Computed values

Ag2O12P4Sr (P4/nbm) was studied in DFT (r2SCAN) (remark: without LO-TO splitting), where its top zone-centre optical mode equals 1254 cm⁻¹.

Within r²SCAN+rVV10, Ag2Ba2NpS5 (C2/m) is found to have an electric field gradient V_zz at Ag of 6.79 ×10²¹ V/m², an Ag-site field-gradient asymmetry parameter of 0.28, an electric field gradient V_zz at Ba of 7.51 ×10²¹ V/m², a Ba-site field-gradient asymmetry parameter of 0.35, an unsigned quadrupole coupling constant (QCC) of Ba of 42.9 MHz and a position of the highest-frequency peak in the barium NQR spectrum of 21.9 MHz.

AgHfInMg (P4mm) was studied in DFT (r2SCAN), where its electric field gradient V_zz at Mg equals 0.13 ×10²¹ V/m², its Mg-site field-gradient asymmetry parameter equals 0.00, its unsigned quadrupole coupling constant (QCC) of Mg equals 0.627 MHz, its position of the highest-frequency peak in the magnesium NQR spectrum equals 0.188 MHz, its electric field gradient V_zz at Hf equals 11.4 ×10²¹ V/m² and its Hf-site field-gradient asymmetry parameter equals 0.00.

Within rev-vdW-DF2, substitutional Sc on the Ta site (Sc_Ta) in Nb2RuTa2 (I4/mmm) (1 in 10) is found to have a DOS within ~0.4 eV of E_F of 0.699 states/eV per atom.

Within r²SCAN+U, FeOF (P42/m) is found to have an average on-site IFC (Fe) of 274 N/m, an average on-site IFC (O) of 232 N/m and an average on-site IFC (F) of 104 N/m.

In experiments on V3Ge (Pm-3n), the bulk modulus is 173 GPa (4.2 K). A15 V3Ge (Pm-3n) was studied in revPBE, where its bulk modulus B equals 177 GPa.

Within DFT (r2SCAN), AlCa (Cmcm) is found to have a plasma energy of 3.91 eV, a Fermi velocity v_F (rms) of 5.00 ×10⁵ m/s, a ρ_0λ product of 17.4 ×10⁻¹⁶ Ω m², a lowest plasma frequency ω_p of 3.06 eV, a maximum plasma frequency of 4.35 eV and a ρλ product along the best axis of 14.7 ×10⁻¹⁶ Ω m².

The (001) surface of RbCrI3 (C2/c) (ending in I over Cr, from the bulk band edges) was studied in hybrid DFT (HSE06), where its conduction band minimum below the vacuum level equals 4.17 eV.

Within r²SCAN+rVV10, Al7In3Sb10 (C222) is found to have a static dielectric constant for point-charge screening of 12.7.

Within r²SCAN+U and HSE06, MnO8Sb2Ti (Cmmm) is found to have a highest polar LO phonon frequency of 831 cm⁻¹.

the CaGeN2(001) [I-42d]/SrMnO3(100) [Pm-3m] heterojunction was studied in r²SCAN+rVV10 with HSE06 band edges, where its valence band offset of CaGeN2 with respect to SrMnO3 equals 1.45 eV and its conduction band offset of CaGeN2 with respect to SrMnO3 equals 3.51 eV.

Within r²SCAN + spin-orbit coupling, n-type carriers in Ca4SrTe5 (I4/mmm) is found to have a Seebeck coefficient S at T = 600 K and doping concentration 1e+18 cm⁻³ of -573 μV K⁻¹, a Seebeck coefficient S at T = 600 K and doping concentration 1e+19 cm⁻³ of -376 μV K⁻¹, a Seebeck coefficient S at T = 600 K and doping concentration 1e+20 cm⁻³ of -187 μV K⁻¹ and a Seebeck coefficient S at T = 600 K and doping concentration 1e+21 cm⁻³ of -57 μV K⁻¹.